BiRuSe (P21/c), O on Se's site, in the growth that favours it most by r2SCAN with HSE06 band edges (remark: further charges may be stable) -> formation energy with Fermi level at valence band top (charge 0) 2.20 eV, formation energy with Fermi level at valence band top (charge -1) 3.19 eV, formation energy with Fermi level at valence band top (charge -2) 4.27 eV
Hf₃Al₅ (Pmmm) by DFT (r2SCAN) -> states at Fermi level with spin-orbit coupling 0.43 per eV per atom, cohesive energy with spin-orbit coupling 4.94 eV/atom
MnZnSnO₄ (Imma) by DFT (r2SCAN) -> density of states within about 0.4 eV of the Fermi level 0.161 states/eV per atom, largest spin moment on one atom 4.465 μB
lanthanum zirconate (P2₁) by DFT (PBEsol) -> energy of formation -3.53 eV/atom; vs measured: La2Zr2O7 (Fd-3m): formation enthalpy -4102 kJ/mol (powder, 298 K, high-temperature oxide melt drop solution calorimetry)
gallium selenide (P6̄m2) by r2SCAN + spin-orbit coupling -> undoped Seebeck coefficient with scattering by density of states (900 K) 110 μV/K
TeAsI (P21/m) by r2SCAN+D3(BJ) -> lattice constant a 6.900 Å, lattice constant b 4.048 Å, lattice constant c 7.082 Å
orthorhombic dicalcium germanide by r2SCAN + spin-orbit coupling (remark: The undoped crystal's own electrons and holes change the coefficient by 10 μV/K or more up to 10¹⁸ per cm³ at 600 K and up to 10¹⁹ at 900 K, and the second set's often at heavier doping and lower temperature too. Those values, of which some even have their sign reversed, hang on the gap, and on giving electrons and holes the same relaxation time. r2SCAN usually makes a gap too narrow. HSE06 gives these bands a gap of 0.74 eV) -> undoped conductivity over relaxation time (300 K) 1.5e-05 ×10¹⁸ per Ω m s, undoped conductivity over relaxation time (600 K) 0.014 ×10¹⁸ per Ω m s, undoped conductivity over relaxation time (900 K) 0.18 ×10¹⁸ per Ω m s
La₂Ga₂Sn (Cmcm) by DFT (r2SCAN) -> states at Fermi level with spin-orbit coupling 0.35 per eV per atom
half-Heusler ThPtSn by DFT (r2SCAN) -> electron density of states mass 1.7 m_e, effective density of conduction states at 300 K 5.8e+19 per cm³, distance to the next conduction band 0.57 eV, hole mass 0.52 m_e, hole density of states mass 1.7 m_e, effective density of valence states at 300 K 5.4e+19 per cm³
LaPtIn (Pnma) by DFT (r2SCAN) -> permittivity at 633 nm (ε1) 0.47, permittivity at 633 nm (ε2) 14
Y₃AgAl₃Ge₂ (P6̄2m) by DFT (PBEsol) -> lowest optical phonon at the zone centre (negative if imaginary) 93.66 cm⁻¹, resistivity from phonons at 300 K (in the basal plane) 48.31 μΩ cm, resistivity from phonons at 300 K (along c) 78.83 μΩ cm, electron-phonon coupling constant λ 0.503, electrons' mean free path at 300 K 4.343 nm
GeZrF₆ (Cmme) by HSE06+BSE -> binding energy of the lowest direct exciton 1.158 eV, energy of the lowest bright exciton 4.979 eV, reflectance at 589 nm 8.860 %, refractive index at 589 nm 1.848
Lu₃AlO₆ (Cmc2₁) by hybrid DFT (HSE06) -> calculated band gap 5.79 eV
HfTiNbPd (P4mm) by DFT (r2SCAN) -> states at the Fermi level 0.79 per eV per atom
gamma titanium aluminide, isolated Bi impurity by DFT (r2SCAN) (remark: it replaces Al) -> change of volume 9.6 Å³ per solute atom
SrNiAs (P6̄m2) by DFT (r2SCAN) -> width of hyperbolic range 0.42 eV, mean interband ε2 from 800 to 2500 nm 13
ordered SrCu₂As₁.₅P₀.₅ (P4̄m2) by DFT (r2SCAN) -> plasma frequency 4.51 eV, rms Fermi velocity 6.41 ×10⁵ m/s, resistivity times mean free path 16.7 ×10⁻¹⁶ Ω m², lowest plasma frequency 2.24 eV, highest plasma frequency 5.29 eV, resistivity times mean free path along best axis 12.3 ×10⁻¹⁶ Ω m²
K₃NpMo₂O₁₀ (P1̄), 237Np Mössbauer parameters by DFT (r2SCAN) -> isomer shift against NpAl2 (Np) -22 mm/s
La₂Ni₄ZnTl₃ (P4̄m2) by DFT-LDA -> density of states within about 0.2 eV of the Fermi level 0.864 states/eV per atom
MoSi₂N₄ monolayer contacted by Pt(110) by r2SCAN+rVV10 with HSE06 band edges (remark: this method failed a lab check: a barrier's change between two contacts, against spectra) -> electron barrier 0.442 eV, hole barrier 1.935 eV
Al2CS (P-4m2), holes by r2SCAN + spin-orbit coupling (remark: The undoped crystal's own electrons and holes change the coefficient by 10 μV/K or more up to 10¹⁸ per cm³ at 900 K, and the second set's often at heavier doping and lower temperature too. Those values hang on the gap, and on giving electrons and holes the same relaxation time. r2SCAN usually makes a gap too narrow. HSE06 gives these bands a gap of 1.18 eV) -> highest power factor over relaxation time (with a coefficient of at least 100 microvolt per K, 300 K) 11 ×10¹⁰ W/(m K² s)
VPd4Ag (Pmmm) by DFT (r2SCAN) -> net moment 0.00 μB/atom
(011)-oriented Ge₃F₈ surface (P2₁/c), Ge-terminated, with F beneath, from the bulk band edges by r2SCAN+rVV10 -> surface ionization energy 8.33 eV
ScTiPd3 (I4mm) by DFT (r2SCAN) -> shear modulus 42 GPa, Young's modulus 115 GPa